Values from experiment

formula & method & unit cell volume \\
\hline
ScS (Fm-3m, 8 atoms per cell, diffraction) & experiment & 137.9 Å³, or 17.23 Å³ per atom \\
NaSm3SiS7 (hexagonal, P63, Z = 2, single crystal) & experiment & 489 Å³, or 20.37 Å³ per atom \\
VCoSb (F-43m, 12 atoms per cell, polycrystal, 93.01% dense, X-ray diffraction) & experiment & 192.3 Å³, or 16.02 Å³ per atom \\
MoSi2 (C11b (MoSi2 type), I4/mmm, Z = 2) & experiment & 81.3 Å³, or 13.55 Å³ per atom \\
ThSiO4 (I41/amd, 24 atoms per cell, diffraction) & experiment & 322.7 Å³, or 13.45 Å³ per atom \\
C5H7O3N (Fdd2, 256 atoms per cell, 294 K, diffraction) & experiment & 2513 Å³, or 9.82 Å³ per atom \\
SbTeSe2F6 (P212121, 80 atoms per cell, diffraction) & experiment & 1672 Å³, or 20.90 Å³ per atom \\
NbB2 (C32, P6/mmm, Z = 1, B-rich) & experiment & 27.29 Å³, or 9.10 Å³ per atom \\